{"formula": "thorium platinum germanide (ThPtGe)", "sg": "P6_3/mmc", "xc": "r2SCAN", "enthalpy of formation [eV/atom]": -1.19}
{"formula": "dysprosium titanate", "sg": "Fd-3m", "experiment": "electronic permittivity = 5 (parameter of oscillator fit to infrared reflectivity)", "xc": "HSE06", "ε∞": 4.90, "refractive index": 2.21, "birefringence Δn": 0.000, "below-gap reflectance": 0.143, "electronic polarisability [Å³ per formula unit]": 17.3}
{"formula": "aluminum gallium nitride (AlGaN2)", "sg": "Pmn2_1", "xc": "LDA", "cell volume per atom [Å3/atom]": 10.9}
{"formula": "Sc-Ni-In compound Sc12Ni6In", "sg": "Im-3", "xc": "r2SCAN", "mean Bader atomic volume of scandium [Å³]": 14.1, "mean Bader atomic volume of nickel [Å³]": 24.4, "mean Bader atomic volume of indium [Å³]": 42.1}
{"formula": "Ba-Pt-Cu compound BaPtCu2", "sg": "R3m", "xc": "r2SCAN", "enthalpy of formation [eV/atom]": -0.37}
{"formula": "BaAgSb(0001) [P6_3/mmc]/MoTe2(0001) [P6_3/mmc] heterointerface", "xc": "r2SCAN+rVV10 with HSE06 band edges", "VBM of BaAgSb relative to MoTe2 [eV]": 1.19, "CBM of BaAgSb relative to MoTe2 [eV]": 0.341}
{"formula": "manganese gold sulfide (Mn4AuS8)", "sg": "F-43m", "xc": "r2SCAN", "imaginary part of the dielectric constant due to interband transitions at 0.5 eV": 7.0, "imaginary part of the dielectric constant due to interband transitions at 0.75 eV": 16, "imaginary part of the dielectric constant due to interband transitions at 1 eV": 15, "imaginary part of the dielectric constant due to interband transitions at 1.25 eV": 15, "imaginary part of the dielectric constant due to interband transitions at 1.5 eV": 14, "imaginary part of the dielectric constant due to interband transitions at 2 eV": 11}
{"formula": "Pr-Ir-Sn compound Pr5Ir4Sn10", "sg": "P4/mbm", "xc": "r2SCAN", "cell volume per atom [Å3/atom]": 24.5}
{"formula": "C10H8Cl4N2Re", "sg": "Pc", "xc": "r2SCAN+rVV10", "E_above_hull [meV per atom]": 215, "E_coh per atom [eV/atom]": 4.98, "density [g/cm³]": 2.52, "spin-orbit-corrected formation energy per atom [eV/atom]": -0.231}
{"formula": "Ca2AgO2(AsO4)", "sg": "Cmc2_1", "xc": "r2SCAN", "elastic constant C11 [GPa]": 145, "elastic constant C12 [GPa]": 19.9, "elastic constant C13 [GPa]": 68.3, "elastic constant C22 [GPa]": 42.1, "elastic constant C23 [GPa]": 33.2, "elastic constant C33 [GPa]": 155}
{"formula": "SrCa2NAs", "sg": "P4/mmm", "xc": "r2SCAN", "softest optical mode frequency at q = 0 (negative if unstable) [cm^-1]": 27.35}
{"formula": "RbNa2VCl6", "sg": "R3", "xc": "HSE06", "computed band gap [eV]": 3.02}